r²SCAN with HSE06 band edges run on triclinic K4SnO4 [P-1, No. 2], chlorine-for-oxygen substitution (Cl_{O}), 2i site, fractional coordinates 0.13, 0.66, 0.58, growth regime where this defect forms most readily finished: formation energy at the VBM for charge state -1 = 5.70 eV
r2SCAN run on hexagonal ScGaO3 [P63/mmc, No. 194] finished: electron band mass = 0.41 m_e
r²SCAN+rVV10 with HSE06 band edges run on Fddd TiSi2(001) on P-6m2 InSe(0001) (remark: this method failed a lab check: a barrier's change between two metals on one substrate) finished: n-type SBH = -0.144 eV, p-type SBH = 1.24 eV
HISS run on cubic FeSi [Pm-3m, No. 221], biaxial ε_∥ = +1%, (001) plane (remark: without LO-TO splitting) finished: highest-frequency Γ mode without LO–TO splitting = 328 1/cm [experiment: unstrained FeSi (cubic B20, P213): highest zone-centre phonon 454 cm⁻¹ (single crystal, 4 K, far-infrared reflectivity)]
r2SCAN run on monoclinic La6RuGa3 [P21/c, No. 14] finished: E_form = -0.43 eV atom⁻¹
r²SCAN + spin-orbit coupling run on Ba2MgS3 [Pnma], holes finished: S at carrier concentration 1e+18 cm⁻³ and T = 900 K = 730 μV/K, S at carrier concentration 1e+19 cm⁻³ and T = 900 K = 532 μV/K, S at carrier concentration 1e+20 cm⁻³ and T = 900 K = 336 μV/K, S at carrier concentration 1e+21 cm⁻³ and T = 900 K = 157 μV/K
r²SCAN+rVV10 with HSE06 band edges run on CuPt-ordered In2AsP [R3m], As vacancy finished: (0/+) charge transition level above the VBM = 0.58 eV, (0/+) charge transition level below the CBM = 0.25 eV, (-/0) charge transition level above the VBM = 0.62 eV, (-/0) charge transition level below the CBM = 0.21 eV
r²SCAN+rVV10 run on La4Bi3 [I-43d], (110) surface, ending in half a plane of La over Bi finished: specific surface energy = 1.05 J/m^2